DFT results

Boltzmann equation in PET-MAD, on a structure that the potential relaxed and DFT didn't gives RbLiCrO4 (space group I-4) (temperature: 300) a mean width of the phonons, as a share of their frequency, at 300 K by the Boltzmann equation in a learned potential of 19.79 %.
r2SCAN gives iron monoaluminide (FeAl) (space group R-3m) (remark: metallic, and in good metals electrons carry most of the heat) a bulk over shear modulus of 1.99, a longitudinal sound speed of 6.55 km/s, a transverse sound speed of 3.59 km/s, a mean sound speed of 4.00 km/s, a Debye temperature of 505 K and a minimum lattice thermal conductivity of 1.4 W/(m K).
HSE06 predicts that the Al_{Si}–N_{O} complex in hafnon (hafnium silicate) (remark: Al_Si–N_O(+6) has rearranged away from the named sites; Al_Si–N_O(+6) may not be converged) has a net spin moment (charge +6) of 0 μB.
r2SCAN gives GaAu2Y3 (space group P4/mmm) a formation energy of -0.9 eV/atom.
In experiments on InI (Cmcm), the cohesive energy is 2.35 eV per atom, the density is 5.32 g/cm³ and the formation enthalpy is -27.8 kcal/mol (298 K). r2SCAN+rVV10 predicts that indium(I) iodide (InI) (space group Cmcm) has an energy above hull of 0.0 meV/atom, a cohesive energy of 2.57 eV/atom, a density of 5.58 g/cm³ and a formation energy with spin-orbit coupling of -0.505 eV/atom.
Experiment gives HfRu (Pm-3m) a volume of 16.77 Å³/atom (diffraction). LAK gives B2 HfRu (space group Pm-3m) a volume of 18 Å³/atom.
r2SCAN+rVV10 gives La6SiBi2Te3 (space group C2/m) a states at the Fermi level per eV per atom of its element (Te 5p) of 0.058.
r2SCAN predicts that ZnZrHf2 (space group P4/mmm) has an absorption of a small sphere in water (400 to 700 nm) of 15 μm²/μm³ and an absorption of a small sphere in water (700 to 1350 nm) of 4.9 μm²/μm³.
r2SCAN predicts that Y2ZrP3 (space group I4/mmm) (remark: metallic, and in good metals electrons carry most of the heat) has a bulk over shear modulus of 1.43, a longitudinal sound speed of 6.56 km/s, a transverse sound speed of 3.94 km/s, a mean sound speed of 4.36 km/s, a Debye temperature of 469 K and a minimum lattice thermal conductivity of 1.0 W/(m K).
vdW-DF3-opt2 predicts that Pt2HfS3Se3 (space group Cm) has a theoretical band gap of 0.6 eV.
HSEsol gives Mg16O4AsS11 (space group Cm) a theoretical widest gap near the Fermi level of 1.438 eV, a theoretical gap between filled and empty levels of 1.438 eV and a largest spin moment on one atom of 0.472 μB.
r2SCAN gives Fe8Mn(12-32) (space group R-3) a work function of 3.8 eV.
r2SCAN gives CaAg2Zn9 (space group R-3m) a unscreened plasma energy of free electrons of 3.86 eV, a least unscreened plasma energy over polarisations of 3.67 eV, a lowest plasmon of 11.31 eV, a plasmonic quality −ε1/ε2 at 633 nm of 0.23, a sunlight absorbed by an opaque piece of 32 % and a daylight through a 10 nm film of 15 %.
r2SCAN+rVV10 gives ordered Hg0.75Cd0.25Se(110) (space group Pmn2_1) (terminated by HgSe over HgSe, HgSe and CdSe) an outer atoms move out from slab middle (Se) of 0.11 Å and an outer atoms move out from slab middle (Hg) of -0.55 Å.
In experiments on CuSrO2 (Cmcm), the density is 5.32 g/cm³ (single crystal, X-ray density). r2SCAN predicts that CuSrO2 (space group Cmcm) has an energy above hull of 0.0 meV/atom, a cohesive energy of 4.78 eV/atom and a density of 5.34 g/cm³.
r2SCAN with HSE06's shift predicts that amorphous Ti91Ge9 oxide (remark: a learned potential made the glass) has a theoretical Tauc gap of 4.012 eV and a refractive index at 633 nm of 2.381.
r2SCAN gives InSiSe3 (space group R-3) a formation energy of -0.6 eV/atom.
r2SCAN gives Ag2BaS2 (space group P-3m1) a bulk modulus of 56 GPa.
r2SCAN, with independent particles gives CrB-type PtZr a film's extinction coefficient k at 365 nm of 2.15 and a film's refractive index n at 365 nm of 2.91.
HSE06+SOC predicts that Al5Sb3Te3 (space group Pmm2) has a undoped conductivity over relaxation time (900 K) of 0.0012 ×10¹⁸ per Ω m s.
r2SCAN+U predicts that Na2LiVCl6 (space group R3) has an effective density of valence states at 300 K of 6.7e+20 per cm³, a distance to the next valence band of its spin of 0.01 eV and a distance to the valence top of the other spin of 0.90 eV.
r2SCAN gives GaZnSc (space group P6_3/mmc) a permittivity at 633 nm (ε1) of -0.29 and a permittivity at 633 nm (ε2) of 14.
r2SCAN predicts that Sc2CSb (space group P6_3/mmc) has a field gradient Vzz (Sb) of -34.4 ×10²¹ V/m², a field gradient's asymmetry (Sb) of 0.00, a quadrupole coupling size (Sb) of 451 MHz and a highest NQR line (Sb) of 135 MHz.
r2SCAN gives NbW3C4 (space group Amm2) a density of states within about 0.2 eV of the Fermi level of 0.380 states/eV per atom.